DFT results

We ran r²SCAN+U+rVV10 on C2H8N2O7V2Zn2 (space group P2_1, monoclinic) and found that its magnetic moment per atom is 0.00 μB/atom. When Ca4SbNTe (space group Cmcm, orthorhombic) is calculated with r²SCAN+SOC, the VB split-off energy is 0.38 eV, the valence-band spin splitting Δ_v is 0.00 meV, the spin-splitting coefficient α_VB is 0.00 eV Å, the CB spin splitting is 0.00 meV and the conduction-band spin-splitting constant α is 0.00 eV Å. When Y3IrPtAl2Sn2 (space group Amm2, orthorhombic) is calculated with r2SCAN, the reflectance dip wavelength is 440 nm and the minimum reflectance of the dip is 43 %. When Y2TiPt4Al3 (space group P-4m2) is calculated with r2SCAN, the density is 9.76 g/cm3. When La2AuGaSe5 (space group Cmc2_1, orthorhombic) is calculated with r²SCAN+rVV10, the calculated E_g^dir (with SOC) is 0.63 eV. We ran r2SCAN on CuNbO3F (space group P-1, triclinic) (remark: without LO-TO splitting) and found that its ω_max(Γ) is 940 cm⁻¹. We ran r2SCAN on TaO (space group Pm-3m, cubic) and found that its C_abs/V of a small sphere in water (400–700 nm) is 17 μm²/μm³ and its C_abs/V of a small sphere in water (700–1350 nm) is 7.9 μm²/μm³. We ran r2SCAN on Ac4TiO4Se4 (space group C2/m, monoclinic) and found that its m_e*[010] is 0.33 m_e and its effective mass of conduction electrons along a direction inclined 12° to the reciprocal lattice vector a* is 26 m_e. When LaRhF6 (01-12) (space group R-3, rhombohedral) (terminated by F over 2 F, from the bulk band edges) is calculated with HSE06, the surface IP is 7.72 eV. We ran PET-MAD-S 1.6 (machine-learned potential) on Cd5SSe3Te (space group R3m, rhombohedral) and found that its lowest ω_opt(Γ) (< 0 if imaginary) is 23.76 cm⁻¹. When LiRhS2 (space group P-3m1) (at 300 K) is calculated with r2SCAN, the κ_L along a in a single 100 nm grain is 11 W m⁻¹ K⁻¹, the phonon thermal conductivity in the b direction inside one 100 nm grain is 11 W m⁻¹ K⁻¹ and the κ_L ∥ c (within one 100 nm grain) is 1.3 W m⁻¹ K⁻¹. When tetragonal WSi2 (space group I4/mmm) is calculated with vdW-DF2, the effective isotropic shear modulus μ is 161 GPa, the E_iso is 371 GPa, the ν (polycrystalline) is 0.149, the stiffness matrix element C11 is 357 GPa, the stiffness matrix element C12 is 81.8 GPa and the stiffness matrix element C13 is 68.5 GPa. Measurements on it find a shear modulus of 204 GPa, a Young's modulus of 467.9 GPa, a Poisson's ratio of 0.15 (single crystal, ultrasonic pulse echo at room temperature), a C11 of 442.8 GPa, a C12 of 121.7 GPa and a C13 of 81 GPa. When SrAgScSe3 (space group P2_1/m, monoclinic) (absolute temperature 300 K) is calculated with r2SCAN, the median mean free path (MFP) of heat-conducting phonons is 22 nm, the thermal-conductivity-weighted median phonon group velocity is 2.0 km s⁻¹ and the thermal-conductivity-weighted median phonon lifetime is 11 ps. When CrPt6Cu (space group Fm-3m, cubic) is calculated with r2SCAN, the formation energy per atom is -0.22 eV per atom. We ran GW (G₀W₀@PBEsol) on Na3NbO8 (space group I-42m) and found that its calculated minimum vertical band gap is 5.568 eV. We ran r²SCAN+DMFT at 600 K with a fixed double counting, paramagnetic on Ti5Co8Rh2In5 (space group R-3m, rhombohedral) and found that its band gap of the paramagnetic state from DMFT is 0.0 eV, its largest DMFT instantaneous on-site magnetic moment (z component) is 1.57 Bohr magnetons and its maximum persistent local magnetic moment along one axis in the paramagnetic state (DMFT) is 0.53 Bohr magnetons.